Rb3Pb2US6 [C2/m] by r2SCAN+rVV10 -> mean Bader basin volume (Rb) 28.0 Å³, mean Bader basin volume (Pb) 25.3 Å³, mean Bader basin volume (U) 18.7 Å³, mean Bader basin volume (S) 32.2 Å³
Ba2CuAuO4 [P4/mmm] by DFT (PBEsol) -> elastic constant C33 103.1 GPa, elastic constant C44 18.97 GPa, largest spin moment on one atom 0.149 μB, Poisson's ratio (Hill average) 0.316, longitudinal speed of sound in a polycrystal 3.949 km/s, transverse speed of sound in a polycrystal 2.047 km/s
TiTa5W5B2 [Amm2], (017) surface by DFT (r2SCAN) -> surface energy 3.45 J/m²
Tl2GaTiBr6 [P-1] by r2SCAN+U+rVV10 -> distance to the next valence band of its spin 0.00 eV
LaAu3Ga2 [C2/m] by DFT (r2SCAN) -> states at the Fermi level per eV per atom of its element (La 5d) 0.75, states at the Fermi level per eV per atom of its element (La 4f) 0.10, states at the Fermi level per eV per atom of its element (Au 5d) 0.10, states at the Fermi level per eV per atom of its element (Ga 4s) 0.051, states at the Fermi level per eV per atom of its element (Ga 4p) 0.50
cotunnite hafnia by DFT (r2SCAN) -> rms displacement along one axis at 0 K (Hf) 0.027 Å, rms displacement along one axis at 0 K (O) 0.051 Å
Mg2In3GaO8 [R-3m], -1.2% biaxial strain in the (11-20) plane by DFT (r2SCAN) (remark: without LO-TO splitting) -> highest zone-center phonon 641 cm⁻¹
RbSn3Cl7 [C2/m] by r2SCAN+rVV10 -> formation energy -1.37 eV per atom
LaRhO3 (lanthanum rhodate) [Pnma], O-site N, Wyckoff 8d, x = 0.2, y = 0.55, z = 0.7, optimal growth conditions for forming this defect by r2SCAN with HSE06 band edges -> formation energy with Fermi level at valence band top (charge +1) 1.85 eV, formation energy with Fermi level at valence band top (charge 0) 2.63 eV, formation energy with Fermi level at valence band top (charge -1) 4.19 eV
Na2Cd(PO4)F [Pnma] by DFT (r2SCAN) -> shear modulus 38.7 GPa, Young's modulus 99.3 GPa, Poisson ratio 0.28, density 4.02 g/cm³, hydrostatic bulk modulus 74.4 GPa, universal anisotropy index 0.15
MgNpRuO6 [P-31c] by DFT (r2SCAN) -> volume 11.5 Å³ per atom
Mg3ZnO4 [Cmmm], Zn vacancy, at the allowed chemical potentials that minimize its formation energy by r2SCAN with HSE06 band edges -> formation energy with Fermi level in mid gap 0.88 eV
SnNb5Se8 [C2/m] by DFT (r2SCAN) (remark: metallic, and in good metals electrons carry most of the heat) -> bulk over shear modulus 2.14, longitudinal sound speed 4.11 km/s, transverse sound speed 2.21 km/s, mean sound speed 2.47 km/s, Debye temperature 266 K, minimum lattice thermal conductivity 0.62 W/(m K)
YNiRh4Ga2 [P4/mmm] by DFT (r2SCAN) -> plasma frequency 1.67 eV, rms Fermi velocity 2.65 ×10⁵ m/s, resistivity times mean free path 52.7 ×10⁻¹⁶ Ω m², lowest plasma frequency 1.63 eV, highest plasma frequency 1.75 eV, resistivity times mean free path along best axis 50.5 ×10⁻¹⁶ Ω m²
CrIr2Pt [P4/mmm] by DFT (r2SCAN) -> formation energy -0.23 eV per atom
Bi2ZnF11 [Ibam] by DFT (r2SCAN) -> plasma frequency 1.99 eV, rms Fermi velocity 4.16 ×10⁵ m/s, resistivity times mean free path 53.9 ×10⁻¹⁶ Ω m², lowest plasma frequency 1.39 eV, highest plasma frequency 2.30 eV, resistivity times mean free path along best axis 40.1 ×10⁻¹⁶ Ω m²
SrGeTeO6 [P312] by hybrid DFT (HSE06) -> theoretical band gap 5.13 eV
Ti8VBi2 [C2/m] by DFT (r2SCAN) -> field gradient Vzz (V) -5.35 ×10²¹ V/m², field gradient's asymmetry (V) 0.57, quadrupole coupling size (V) 6.73 MHz, highest NQR line (V) 1.39 MHz, field gradient Vzz (Bi) -11.9 ×10²¹ V/m², field gradient's asymmetry (Bi) 0.78
Co4AuAl5 [P4/mmm] by DFT (r2SCAN) -> log moment slope with log volume 2.90, hydrostatic bulk modulus 168 GPa
melt-quenched amorphous AlZrSrYOxNy (Al:Zr:Sr:Y = 54:20:16:10, O:N = 56:44) by DFT (r2SCAN) (remark: a learned potential made the glass) -> static dielectric constant 14.321
Y2Ir3Si [P63/mmc] by DFT (r2SCAN) -> plasma frequency 3.31 eV, rms Fermi velocity 3.65 ×10⁵ m/s, resistivity times mean free path 17.5 ×10⁻¹⁶ Ω m², lowest plasma frequency 2.68 eV, highest plasma frequency 4.28 eV, resistivity times mean free path along best axis 11.5 ×10⁻¹⁶ Ω m²
Ca3AsN [Pnma], As vacancy by hybrid DFT (HSE06) (remark: further charges may be stable) -> transition level above valence band (+2/+1) 0.49 eV, transition level below conduction band (+2/+1) 1.21 eV, transition level above valence band (+1/0) 1.70 eV, transition level below conduction band (+1/0) 0.00 eV
In2Ga2P3Sb [P1], neutral In on the P site (next to 1 Ga and 3 In), simulation box of 32 atoms by hybrid DFT (HSE06) (remark: doubtful) -> theoretical widest gap near the Fermi level 0.233 eV
spinel zinc indate, Zn-site Al, at the allowed chemical potentials that minimize its formation energy by r2SCAN with HSE06 band edges (remark: further charges may be stable) -> formation energy with Fermi level in mid gap -0.89 eV
Zr2Zn2GaAl [P-6m2] by DFT (r2SCAN) (remark: metallic, and in good metals electrons carry most of the heat) -> bulk over shear modulus 1.38, longitudinal sound speed 5.96 km/s, transverse sound speed 3.62 km/s, mean sound speed 4.00 km/s, Debye temperature 460 K, minimum lattice thermal conductivity 1.1 W/(m K)
TiSn7O16 [Immm] by DFT (r2SCAN) -> rms displacement along one axis at 0 K (Ti) 0.039 Å, rms displacement along one axis at 0 K (Sn) 0.029 Å, rms displacement along one axis at 0 K (O) 0.053 Å
Sn2(BF4)F3 [Pnma] by r2SCAN+rVV10 -> volume 15.2 Å³ per atom; vs experiment: Sn2(BF4)F3 (P21/c): volume = 16.80 Å³/atom (diffraction)
BaAg2GeTe3S [P1] by r2SCAN+rVV10 -> elastic constant (C24) 0.5 GPa, elastic constant (C25) 0.8 GPa, elastic constant (C26) -10.2 GPa, elastic constant (C34) -0.9 GPa, elastic constant (C35) 6.1 GPa, elastic constant (C36) 3.5 GPa
La2Rh4SnSb3 [P-4m2] by DFT (r2SCAN) -> nearest neighbours (Rh–Sb) 2.58 Å, nearest neighbours (Rh–Sn) 2.63 Å, nearest neighbours (La–Sb) 3.43 Å
Ir4Co3Ni3 [Pmmn], SL with (m, n) = (2, 2) by PET-OMat-S (machine-learned potential) -> formation energy 0.05 eV per atom
HfAuZn2 [F-43m] by DFT (r2SCAN) -> plasma frequency 5.64 eV, rms Fermi velocity 8.41 ×10⁵ m/s, resistivity times mean free path 13.1 ×10⁻¹⁶ Ω m²
chalcopyrite silver aluminum telluride by r2SCAN + spin-orbit coupling -> undoped conductivity over relaxation time (900 K) 0.00019 ×10¹⁸ per Ω m s